| crystal | symmetry | system | theory | remark | volume per atom [A^3/atom] | expt. |
|---|---|---|---|---|---|---|
| Au2 Li1 Sn3 Sr3 | R32 | - | HSE06 | - | 27.3 | - |
| copper gallium selenide (CuGaSe2) | P3m1 | - | PBEsol | - | 21.7 | CuGaSe2 (I-42d): volume = 21.76 Å³/atom (293 K, diffraction) |
| Cu1 Mo1 | Pm-3m | - | PET-OMAD-S (machine-learned potential) | - | 13.4 | - |
| Hf1 Pd4 Sn3 | R-3m | - | PBEsol | - | 18.1 | - |
| Fe2RhPt3 | Cmmm | - | r2SCAN | - | 14.2 | - |
| Lu2 Pt1 | Pnma | - | CHGNet 0.3.0 (machine-learned potential) | doubtful: it relaxed to a cell whose proportions differ from the given one's by over 8% | 23.4 | - |
| RuB4 | P42/nmc | - | HSE06 | - | 7.7 | - |
| strontium carbonate (SrCO3) | R3m | - | GAM | - | 13.6 | SrCO3 (Pnma): volume = 12.95 Å³/atom (diffraction) |
| Cd3 Hg3 S1 Se5 | P3m1 | - | r2SCAN | - | 28.7 | - |
| Mn6 Mo2 Nb1 Si3 | C2/m | - | HISS | - | 11.8 | - |
| Ge9 Sn1 | Cm | - | MACE-MPA-0 (machine-learned potential) | - | 24.4 | - |
| Au3VTe4 | P-43m | - | PET-OMAD-S+D3(BJ) (machine-learned potential) | - | 27.1 | - |
| Li3Mg2PdO6 | C2/m | - | r2SCAN | - | 9.1 | - |
| Cu2 In1 S4 Sr1 | I-42m | - | r2SCAN | - | 20.9 | - |
| AgCuHgGeS4 | I-4 | -3% uniaxial strain along [100] | r2SCAN | - | 21.3 | - |
| C8 Nb4 Ti3 W1 | R-3m | - | r2SCAN | - | 10.7 | - |